MnSn$_{2}$S$_{4}$ (Imma)
functional: r2SCAN meta-GGA
shortest Mn–S bond length: 2.49 angstrom
shortest Sn–S bond length: 2.60 angstrom

MoS$_{2}$ monolayer in contact with ZrTe$_{2}$
functional: r²SCAN+rVV10
energy per unit area to separate the interface into unrelaxed slabs: 0.268 J m⁻²
interlayer distance: 3.492 angstrom
contact work function: 5.037 eV
vacuum level shift on adding the 2D layer: 0.012 eV

NiMnSb(100)/Sr$_{3}$As$_{4}$(110) Schottky contact
functional: r²SCAN+rVV10 with HSE06 band edges
remark: this method failed a lab check: a barrier's change between two metals on one substrate
φ$_{Bn}$: 0.418 eV
φ$_{Bp}$: 0.712 eV

C$_{16}$H$_{12}$CdCl$_{2}$N$_{4}$O$_{2}$ (C2/c)
functional: HSE06 hybrid DFT
calculated direct band gap: 4.08 eV
calculated energy gap including spin-orbit interaction: 4.06 eV

Mg$_{5}$AuZn$_{4}$ (P4/mmm)
functional: r2SCAN meta-GGA
density of states at the Fermi level with spin-orbit coupling: 0.29 per eV per atom

Sr3Ir2Ge4 (C2/m)
functional: r2SCAN meta-GGA
single-crystal elastic constant C44: 27.6 GPa
single-crystal elastic constant C55: 35.9 GPa
single-crystal elastic constant C66: 43.5 GPa
single-crystal elastic constant C15: 9.5 GPa
single-crystal elastic constant C25: -5.5 GPa
single-crystal elastic constant C35: -13.0 GPa

MnFe$_{4}$ (I4/m)
functional: r2SCAN meta-GGA
remark: metallic, and in good metals electrons carry most of the heat
ratio of bulk modulus to shear modulus: 2.30
longitudinal speed of sound: 5.58 km/s
transverse sound velocity: 2.93 km/s
average elastic wave velocity v$_{m}$: 3.27 km/s
T$_{Debye}$: 421 K
minimum phonon thermal conductivity: 1.2 W/m·K

ZrV$_{2}$NiSi$_{2}$ (R$\bar{3}$m)
functional: optB88-vdW
density of states within about 0.2 eV of the Fermi energy: 1.031 states/eV per atom

InSbSe (Cm), vacant Sb site ($\mathrm{Vac_{Sb}}$), 2a site at x = 0.68, y = 0, z = 0.56, growth conditions giving the lowest defect formation energy
functional: r²SCAN+rVV10 with HSE06 band edges
formation energy (E$_{F}$ = E$_{g}$/2): 1.48 eV

CsRb(ClO$_{3}$)$_{2}$ (C2/c)
functional: r2SCAN meta-GGA
shortest Cl–O bond length: 1.49 angstrom
shortest Rb–O bond length: 2.87 angstrom
shortest Cs–O bond length: 3.18 angstrom

Ag$_{6}$ZnIn$_{3}$ (P2$_{1}$/m)
functional: r2SCAN meta-GGA
average QTAIM atomic volume of Ag: 18.7 Å^3
average QTAIM atomic volume of Zn: 14.7 Å^3
average QTAIM atomic volume of In: 19.6 Å^3

PdIn$_{2}$ (I4/mcm)
functional: DFT (PBEsol)
lowest zone-center optical phonon frequency (negative if imaginary): 77.73 cm-1
basal-plane resistivity due to electron-phonon scattering at 300 K: 10.82 micro-ohm cm
phonon-limited resistivity along the c axis at 300 K: 16.78 micro-ohm cm
λ$_{ep}$: 0.493
electronic MFP λ$_{e}$ (T = 300 K): 10.61 nm

MnCoRhGa (F$\bar{4}$3m)
functional: r2SCAN meta-GGA
magnetization M: 0.00 μ_B/atom
measured: MnCoRhGa (alloy, Fm-3m): saturation moment per atom 0.8475 μB (5 K, SQUID magnetometry)

HfNb$_{3}$C$_{4}$ (Pm$\bar{3}$m)
functional: r2SCAN meta-GGA
V$_{zz}$(Hf): 0.00 ×10²¹ V/m²
V$_{zz}$(Nb): 2.18 ×10²¹ V/m²
η$_{Q}$(Nb): 0.00
modulus of the niobium nuclear quadrupole coupling e²Qq/h: 16.9 MHz
highest zero-field quadrupole resonance frequency of the Nb nuclei: 2.81 MHz

MgSe$_{2}$ (R$\bar{3}$m), (0001) in-plane biaxial strain of +2.4%
functional: PET-OMat-S (machine-learned potential)
lowest zone-center optical phonon frequency (negative if imaginary): 79.20 cm-1

amorphous FeCoP (atomic ratio Fe:Co:P = 80:9:11)
functional: r2SCAN meta-GGA
remark: a learned potential made the glass
isochoric specific heat capacity from harmonic phonons at 500 K: 0.451 J g⁻¹ K⁻¹
isochoric specific heat capacity from harmonic phonons at 600 K: 0.456 J g⁻¹ K⁻¹

WMo2Te4Se2 (P3m1), holes
functional: HSE06 + SOC
Seebeck coefficient at 900 K and a carrier concentration of 1e+18 cm⁻³: -156 μV K⁻¹
Seebeck coefficient at 900 K and a carrier concentration of 1e+19 cm⁻³: 389 μV K⁻¹
Seebeck coefficient at 900 K and a carrier concentration of 1e+20 cm⁻³: 279 μV K⁻¹
Seebeck coefficient at 900 K and a carrier concentration of 1e+21 cm⁻³: 138 μV K⁻¹

K$_{3}$ReO$_{2}$(CN)$_{4}$ (P$\bar{1}$)
functional: r2SCAN meta-GGA
energy above the hull (EAH): 126 meV atom⁻¹
crystal binding energy relative to isolated atoms: 5.31 eV/atom
ρ: 2.72 g/cm^3
heat of formation with spin-orbit effects included: -0.637 eV/atom

Na$_{2}$MnHf$_{2}$Te$_{6}$ (C2/m)
functional: r²SCAN+rVV10
average Na Bader charge: 0.85 e
average Mn Bader charge: 1.04 e
average Hf Bader charge: 1.89 e
average Te Bader charge: -1.08 e

In$_{4}$Sb$_{3}$Se (I$\bar{4}$2m)
functional: r2SCAN meta-GGA
Δ$_{SC}$: 0.037 meV
superconducting London penetration depth: 82 nm
coherence length ξ: 2600 nm
γ (with electron-phonon mass enhancement): 7.0 mJ/(K² mol of formula units)
electronic density of states N(E$_{F}$) for both spin directions: 0.26 per eV per atom
plasma frequency: 2.9 eV

Cr$_{2}$TeO$_{6}$ (P4$_{2}$/mnm)
functional: HSE06 hybrid DFT
calculated band gap: 3.46 eV

CaGeSe2 (Pm)
functional: r²SCAN+rVV10 and r²SCAN
remark: signs depend on the cell's orientation
piezoelectric modulus e$_{11}$: -0.67 C/m2
piezoelectric modulus e$_{12}$: 0.21 C/m2
piezoelectric modulus e$_{13}$: -0.29 C/m2
piezoelectric modulus e$_{15}$: -0.09 C/m2
piezoelectric modulus e$_{24}$: 0.32 C/m2
piezoelectric modulus e$_{26}$: -1.63 C/m2

orthorhombic perovskite CaCoO$_{3}$ (Pnma)
functional: r²SCAN+U
magnetization M: 0.00 μ_B/atom

Mg3NiRh2Sn3 (P-62m)
functional: r2SCAN meta-GGA
real part of the dielectric constant at a wavelength of 633 nm: -7.3
dielectric loss factor ε″ at 633 nm wavelength: 13

U$_{2}$Ir$_{2}$Ga (P4/mbm)
functional: WC
density of states within about 0.2 eV of the Fermi energy: 1.855 states/eV per atom
spin polarisation in the vicinity of the Fermi level: 38.10 %
maximum local spin moment: 0.481 μB

Sc4Pt2AgAu (R-3m)
functional: r2SCAN meta-GGA
single-crystal elastic constant C11: 182 GPa
single-crystal elastic constant C12: 102 GPa
single-crystal elastic constant C13: 97.4 GPa
single-crystal elastic constant C33: 174 GPa
single-crystal elastic constant C44: 32.7 GPa
single-crystal elastic constant C14: -4.8 GPa

CaAl$_{2}$SiO$_{6}$ (Cc), substitutional B impurity at the Si site ($\mathrm{B_{Si}}$)
functional: r²SCAN with HSE06 band edges
(+1/0) donor level above the valence band: 0.12 eV
(+1/0) donor level below the conduction band: 6.53 eV
(0/-1) acceptor level above the valence band: 1.25 eV
(0/-1) acceptor level below the conduction band: 5.40 eV

β-Si3N4 (P63/m), P on Si's site next to Si on N's site
functional: PBE0
remark: P_Si–Si_N(-2) can rearrange into a lower defect; P_Si–Si_N can rearrange into a lower defect
association energy ($\mathrm{P_{Si}}^{-1}$ + $\mathrm{Si_{N}}^{-1}$ -> ($\mathrm{P_{Si}}$-$\mathrm{Si_{N}}$)$^{-2}$, positive if bound): 3.41 eV

Tl$_{2}$(IO$_{3}$)$_{3}$ (P$\bar{1}$), vacant O site ($\mathrm{Vac_{O}}$), Wyckoff 2i, x = 0.41, y = 0.2, z = 0.41, at equilibrium with the decomposition phases
functional: r²SCAN with HSE06 band edges
remark: further charges may be stable; From another starting structure this defect rearranged the whole cell, so a lower form exists, its energies are upper limits, and its levels may be wrong
energy of formation for net charge +2 with the electron chemical potential at the VBM: -0.99 eV
energy of formation for net charge +1 with the electron chemical potential at the VBM: 0.38 eV
energy of formation for net charge 0 with the electron chemical potential at the VBM: 1.39 eV

Al$_{2}$O$_{3}$ (Pbca), 300 K
functional: r2SCAN meta-GGA
lattice thermal conductivity κ$_{L}$ of an individual 100 nm crystallite along the a axis: 15 W/m·K
intragranular κ$_{lat}$ along the b axis (grain size 100 nm): 13 W/m·K
intragrain lattice thermal conductivity along c for a grain size of 100 nm: 11 W/m·K

FeCo$_{2}$Pt$_{6}$ (C2/m)
functional: r2SCAN meta-GGA
calculated energy gap including spin-orbit interaction: 0.00 eV

bixbyite In$_{2}$O$_{3}$ (Ia$\bar{3}$), diffusion of In-site Sn via In vacancies, doubly negative
functional: HSE06 hybrid DFT
E$_{m}$ (3D): 2.78 eV
highest saddle-point energy for solute jumps: 2.77 eV